Calculated properties

HfPt2Au in Pmmn was studied in DFT (r2SCAN), where its principal component of the electric field gradient at the hafnium site equals 8.04 ×10²¹ V/m², its magnitude of the Hf quadrupole coupling constant equals 655 MHz and its highest-frequency Hf NQR line equals 139 MHz.
ordered In0.4Al0.6P in R3m was studied in DFT (PBEsol), where its average electron effective mass equals 0.35 m₀.
Within DFT (r2SCAN), Cu4SiP8 in I4_1/a is found to have an enthalpy of formation of -0.18 eV atom⁻¹.
Within LC-ωPBE, Ag2GeS3 in Cmc2_1 (based on the r2SCAN crystal structure) is found to have a calculated band gap of 6.55 eV. Experimentally, it has an optical gap of 2.04 eV (extrapolated as for an indirect gap, at an unstated temperature, by diffuse reflectance, on a polycrystalline sample).